At the r²SCAN level, La4RuPd in C2/c shows a net magnetic moment μ of 0.05 μB per atom.

According to r²SCAN, a neutral strontium vacancy (site 2 of 2) in Sr3Al2SnO9 in No. 164 (45-atom cell) has an avg. 1NN radial relaxation around the defect (+ outward, − inward) of 0.092 Å and a largest displacement of a host atom of 0.112 Å.

At the r²SCAN+SOC level, electrons in RbPrS2 in No. 166 shows a maximum S²σ/τ at 300 K of 12 ×10¹⁰ W/(m K² s), a maximum S²σ/τ at 600 K of 33 ×10¹⁰ W/(m K² s) and a maximum S²σ/τ at 900 K of 58 ×10¹⁰ W/(m K² s).

At the r²SCAN level, HfZrCo2 in No. 225 shows a magnetization of 0.35 T and a spin polarization ratio at the Fermi level of 56 %.

According to PET-OMat-S (machine-learned potential), Ni3Ga2Se2 in No. 166 has a polycrystalline shear modulus in the Voigt-Reuss-Hill approximation of 38.29 GPa, an E_VRH of 98.84 GPa, a C11 of 132.6 GPa, a C12 of 59.14 GPa, a C13 of 52.48 GPa and a C33 of 117.1 GPa.

At the r²SCAN level, zinc silicon arsenide in No. 160 (at 300 K) shows a median mean free path of heat carriers of 150 nm, a thermal-conductivity-weighted median phonon group velocity of 2.6 km/s and a median τ of heat-carrying phonons of 56 ps.

At the GGA-PBEsol level, V4Ni in No. 12 (on the lattice of V4Rh) shows a wavenumber of the lowest-lying optical phonon at the Brillouin zone centre (negative if imaginary) of 128.6 cm-1.

At the PBEsol+DMFT at 600 K level, LiMg2Ti4VN8 in No. 115 (double counting: following, bands: pbesol, kelvin: 600) shows a percentage of magnetic-ion-derived states at the poorer edge of the DMFT gap Eg, reported as 0 if Eg is zero or set by a wide band of 0.00 %.

Experiment gives YPd3 (Pm-3m) a = 4.061 Å (diffraction). According to r²SCANh, L12 YPd3 in No. 221 has a unit-cell parameter a of 4.088 Å.

According to GGA-PBEsol, In2MnCuF6 in No. 225 has an atomic volume of 14.0 Å³/atom.

At the r²SCAN level, the (0001) Mg5Pd2 surface in No. 194 (top layer Mg, then 3 Mg and, on the other side, top layer 3 Mg, then Mg3Pd4) shows an average surface energy of 0.89 J/m2 and a mean direction-averaged surface stress (tensile positive) of 1.4 N/m.

At the HSE06+SOC level, holes in Cs2B12H12 in Fm-3 (remark: The holes are so heavy that they may hop rather than move in bands, which the calculation assumes) shows a maximum S²σ/τ at 300 K of 2.5 ×10¹⁰ W/(m K² s), a maximum S²σ/τ at 600 K of 2.7 ×10¹⁰ W/(m K² s) and a maximum S²σ/τ at 900 K of 4.1 ×10¹⁰ W/(m K² s).

According to r²SCAN, the (20-21) WC-type chromium monocarbide surface (no spin) has a surface energy γ of 3.64 J/m2.

Experiment gives ZnTe (P63mc) a band gap of 2.3 eV (nanostructure, micro-photoluminescence of single nanowires at room temperature). At the HSE level, wurtzite zinc telluride in No. 186 shows a computed Eg^dir of 2.33 eV and a computed band gap with SOC of 2.02 eV.

According to r²SCAN, La8RhIr3Au3 in No. 166 has a spectral position of the reflectivity minimum of 440 nm and a reflectance at the dip of 38 %.

According to rMGGAC, Pd4Co5 in No. 139 (no spin) has a computed band-gap energy of 0.00 eV.